First-principles data

optB88-vdW gives monoclinic NbTi3Si4 [Pm, No. 6] a formation enthalpy of -0.65 eV per atom.
LDA predicts that rhombohedral Ti2Zn3Rh3 [R-3m, No. 166] (1 + 1 superlattice) (remark: doubtful: it includes the strain energy of another functional's geometry) has a formation enthalpy of -0.42 eV per atom.
r²SCAN predicts that tetragonal Sc3Pd2Pt [P4/mmm, No. 123] has a formation enthalpy of -1.04 eV per atom.
r²SCAN predicts that SrPdGa3 [I4mm] has a formation enthalpy of -0.63 eV per atom.
r²SCAN predicts that Pr3AsS5Cl2 [Cc] has a formation enthalpy of -1.98 eV per atom.
r²SCAN predicts that monoclinic Ca2MgAu2 [C2/m, No. 12] has a formation enthalpy of -0.71 eV per atom.
r²SCAN predicts that orthorhombic Ta2NbIr3Ga3 [Amm2, No. 38] (Amm2 order with 67% unlike pairs) has a formation enthalpy of -0.63 eV per atom.
r²SCAN gives hexagonal Hf4AlC3 [P63/mmc, No. 194] a formation enthalpy of -0.95 eV per atom.
r2SCAN+rVV10 gives orthorhombic C10H10Br2CdN2 [Pnnm, No. 58] a formation enthalpy of -0.14 eV per atom.
r²SCAN gives rhombohedral Zr2B [R-3m, No. 166] a formation enthalpy of -0.50 eV per atom.
revTPSS gives Ta2O5 [Pbam] (remark: doubtful: it includes the strain energy of another functional's geometry) a formation enthalpy of -2.65 eV per atom. As measured, Ta2O5 (phase not stated) has a formation enthalpy of -2090 kJ/mol (298 K).
r2SCAN+rVV10 gives monoclinic C8H6Cl2HgN4 [P2/c, No. 13] a formation enthalpy of -0.07 eV per atom.
r²SCAN predicts that La9In3O2 [P-3m1] has a formation enthalpy of -1.19 eV per atom.
r²SCAN predicts that cubic CoRuAl2 [Fm-3m, No. 225] has a formation enthalpy of -0.64 eV per atom.
r2SCAN+rVV10 gives monoclinic Tl2PuSbTe4 [P2/m, No. 10] a formation enthalpy of -0.63 eV per atom.
WC predicts that triclinic Y2SnTe4 [P1, No. 1] (P1 order) (remark: doubtful: it includes the strain energy of another functional's geometry) has a formation enthalpy of -1.08 eV per atom.
r2SCAN+U gives monoclinic Mn3NbO8 [Cc, No. 9] a formation enthalpy of -2.14 eV per atom.
LDA predicts that trigonal WV2S2Se4 [P3m1, No. 156] (remark: doubtful: it includes the strain energy of another functional's geometry) has a formation enthalpy of -0.81 eV per atom.
r²SCAN gives NiRh2Pd [P4/mmm] a formation enthalpy of 0.07 eV per atom.
PET-MAD-S 1.6 (machine-learned potential) predicts that tetragonal ordered SrPd2As1.5Sb0.5 [P-4m2, No. 115] has a formation enthalpy of -0.82 eV per atom.
r2SCAN+D4 gives cubic LiI [Fm-3m, No. 225] a formation enthalpy of -1.37 eV per atom. Experiment gives it a formation enthalpy of -271 kJ/mol, or -1.4 eV/atom (cubic).
PET-MAD-S 1.6 (machine-learned potential) predicts that monoclinic HgScAlSe2Te2 [C2, No. 5] has a formation enthalpy of -0.84 eV per atom.
r²SCAN gives tetragonal LiCd2AlS4 [I-42m, No. 121] a formation enthalpy of -1.16 eV per atom.
GGA-PBEsol gives cubic KTaO3 a formation enthalpy of -2.76 eV per atom. In experiments on KTaO3 (Pm-3m), the formation enthalpy is -1408 kJ/mol (perovskite, powder, calorimetry).